Simulation summary

Formula; Symmetry; System; Method; Remark; Result; measured
O6 Pa1 Ra2 Sc1; Fm-3m; -; PBE; -; formation energy -3.3 eV per atom; -
Ag; Fm-3m; +0.75% biaxial strain in the (001) plane; WC; doubtful; density of states within about 0.2 eV of the Fermi level 0.265 states/eV per atom; -
Na2 Zn1; I4/mcm; -; optB88-vdW; without LO-TO splitting; highest zone-center phonon frequency 276 cm⁻¹; -
TiWRu2P2; P21/m; -; r²SCAN; -; formation energy -0.7 eV per atom; -
Hf2CO; P-3m1; on the lattice of Hf2CN; r²SCAN; -; "density of states within about 0.2 eV of the Fermi level 0.230 states/eV per atom; mean Fermi velocity 3.790 10⁵ m/s; Drude plasma energy (mean over directions) 3.208 eV; Drude plasma energy (in the basal plane) 2.812 eV; Drude plasma energy (along c) 3.881 eV; resistivity times mean free path, ρλ (mean over directions) 22.50 10⁻¹⁶ Ω m²"; -
N2 Sr2 Y1; P-3m1; -; PBEsol; -; formation energy -1.1 eV per atom; -
Mo2 S3 Se1; Pmn21; freestanding sheet, 1L; PBE+D3(BJ); -; cleavage energy 0.5 J/m²; -
NaSiAsO5; C2/c; -; r²SCAN; -; "density 4.18 g/cm³; energy above competing phases 53 meV/atom; cohesive energy 4.95 eV/atom"; -
Al2 Ba1 Br6 Te1; P1; -; r2SCAN+rVV10; -; "change of the mean refractive index with pressure 70.18 10⁻³ per GPa; largest Brillouin figure n⁷p²/ρv 629.9 10⁻⁹ m² s/kg"; -
NaMgPO4; I-4; -; HSE06; -; calculated least direct gap 6.75 eV; -
Ge2 Ir1 W1; Fm-3m; -; PBEsol; -; "density of states within about 0.2 eV of the Fermi level 0.574 states/eV per atom; mean Fermi velocity 4.935 10⁵ m/s; shear modulus (Hill average) 68.99 GPa; Young's modulus (Hill average) 188.3 GPa; elastic constant C11 384.8 GPa; elastic constant C12 155.1 GPa"; -
Ca3 Mo1 O6; P21/c; -; HSE06; -; calculated band gap 3.9 eV; -
rocksalt NbC; -; pressure: 2.5 GPa; PET-OMAD-S (machine-learned potential); without LO-TO splitting; highest zone-center phonon frequency 527 cm⁻¹; NbC (Fm-3m) at ambient pressure: zone-centre TO phonon = 17 THz, or 567 cm⁻¹ (zone-centre optical mode, TO and LO not distinguished)
zincblende AlP; F-43m; biaxially strained by +1% in the (001) plane, cell otherwise fixed; revPBE+D3; -; "hole mass (harmonic mean over directions) 0.340 m_e; energy relative to the unstrained cell 2.447 meV/atom; mean in-plane stress, positive in tension 1.850 GPa"; -
Co1 La2 O4; I4/mmm; -; r2SCAN+U; -; "largest atomic moment 2.47 μB; magnetisation 0.00 T; lead of parallel spins over the best other order -103.5 meV per magnetic atom"; Co1 La2 O4 (phase not stated): ordered moment = 2.9 μB (single crystal, for Co, same in both magnetic phases, not corrected for zero-point reduction, neutron diffraction)
Rb2NiPtF6; P4/mmm; -; r2SCAN linear response, Monte Carlo; -; Néel temperature by linear response 510 K; -
WMo3N4; P-6m2; (11-20) surface, 5.7 Å film; PBEsol; -; density of states within about 0.2 eV of the Fermi level 0.568 states/eV per atom; -
(121)-oriented S4 Sn1 Zn2 surface; I-4; -; r2SCAN+rVV10; -; surface energy 0.8 J/m²; -
F1 H2 Lu3 O3; Imm2; -; r2SCAN+rVV10; -; net magnetic moment 0.0 μB per atom; -
Au1 F7 V1; P1; -; r2SCAN+U; -; density 4.68 g/cm³; -
Tl2SnF6; P-3m1; -; PBE; -; "elastic constant C33 31.88 GPa; elastic constant C44 5.08 GPa; Poisson's ratio (Hill average) 0.379; longitudinal speed of sound in a polycrystal 2.251 km/s; transverse speed of sound in a polycrystal 0.995 km/s; elastic Debye temperature 127.0 K"; -
scheelite-type LuAsO4; -; -; HSE06; -; volume 11 Å³ per atom; LuAsO4 (I41/amd): volume = 12.53 Å³/atom (diffraction)
Pb3O2(SO4); P21/m; -; r2SCAN+rVV10; -; calculated band gap 2.8 eV; -
tetragonal YC2; I4/mmm; ε_[001] = -2%, uniaxial; r²SCAN; -; "lowest optical phonon at the zone centre (negative if imaginary) 319.9 cm⁻¹; resistivity from phonons at 300 K (in the basal plane) 19.27 μΩ cm; resistivity from phonons at 300 K (along c) 9.188 μΩ cm; electron-phonon coupling constant λ 0.589; electrons' mean free path at 300 K 7.697 nm"; unstrained YC2 (I4/mmm): resistivity = 30 μΩ cm
As2 K2 Pt1; Cmcm; -; r²SCAN; -; volume 28 Å³ per atom; -
gamma-TiAl; P4/mmm; -1.5% (001) biaxial strain; PBEsol; -; "lattice constant a 2.752 Å; lattice constant c 4.103 Å; density 3.999 g/cm³; mean distance to the nearest neighbour 2.752 Å; shortest distance from Al to its first shell of neighbours 2.752 Å; longest distance from Al to its first shell of neighbours 2.828 Å"; "TiAl (tetragonal P4/mmm): a = 2.831, c = 4.067 Å (phase in multiphase Ta-doped Ti-Al alloy, XRD Rietveld refinement); unstrained TiAl (γ, L1_0, P4/mmm): density = 3.837 g/cm³"
O6 Sr1 Ta2; Pbam; -; DD-r2SCANH with spin-orbit coupling; -; excess of the least direct gap over the band gap by DD-r2SCANH 0.50 eV; -
RbLiBeF4; Pna21; -; PBE0; -; net magnetic moment 0.0 μB per atom; -
Al2 Bi1 La1 O6; R32; -; SevenNet-l3i5 (machine-learned potential); -; lowest optical phonon at the zone centre (negative if imaginary) -89.28 cm⁻¹; -
B2 PdCu; Pm-3m; -; LDA; doubtful; density of states within about 0.2 eV of the Fermi level 0.640 states/eV per atom; -
Al1 B3 N4; Imm2; pressure: 4.5 GPa; HSE03; -; calculated band gap 3.3 eV; -
Sn1 Te2; -; freestanding sheet, bilayer, one layer rotated by 180°, Te directly above Sn; RPBE+D3; -; binding energy of the two layers 0.309 J/m²; -